Task: estimate the r2SCAN meta-GGA result for intermetallic Sc₅ZnAl₄ [P4/mmm].
Answer: K0 82 GPa

Task: estimate the r2SCAN meta-GGA result for NaNpO₂(CO₃) [Pmn2₁].
Answer: Pugh ratio (K/G) 1.89, longitudinal sound velocity 3.74 km/s, shear sound velocity 2.08 km/s, average sound velocity 2.32 km/s, Debye temp. 285 K and minimum lattice thermal conductivity 0.75 W/m-K

Q: What does MACE-MPA-0 (machine-learned potential) give for Sr2CN2ClBr [Cm]?
A: The K0 is 42 GPa.

Task: estimate the r2SCAN meta-GGA result for SrNdH₅ (strontium neodymium hydride) [I4₁md].
Answer: effective mass of conduction electrons within the a–b plane 0.76 m0 and electron effective mass along the c axis 0.86 m0

Task: estimate the DFT (PBEsol) result for intermetallic Cr₂WCo₅ [Cmmm].
Answer: density of states within about 0.2 eV of the Fermi energy 1.228 states/eV per atom, near-EF spin polarization 1.75 %, modulus of rigidity (Hill average) 140.0 GPa, VRH-averaged elastic modulus E 361.6 GPa, νH 0.291 and longitudinal wave velocity of the polycrystalline aggregate 6.553 km/s

Q: What does r2SCAN meta-GGA give for HfNbCAs [P3̄m1]?
A: The bulk resistivity times mean free path along the axis where the product is largest is 32.2 ×10⁻¹⁶ Ω m².

Q: What does r²SCAN+U give for VP₂O₇ [C2/c]?
A: The TN is 1.2 K, the TMF is 2.1 K, the TCW is -0.75 K, the bandwidth of the spin-wave dispersion is 1.4 meV, the speed of the fastest magnons is 0.54 km/s and the slowest spin-wave velocity vsw is 0.23 km/s.
In experiments on it, the Néel temperature is 1.93 K (from the ³¹P NMR relaxation rate, on a polycrystal).

Q: What does HSE06 hybrid DFT give for Cs₂CeAc₂S₆ (cesium cerium actinium sulfide) [C2/m]?
A: The calculated bandgap is 2.5 eV.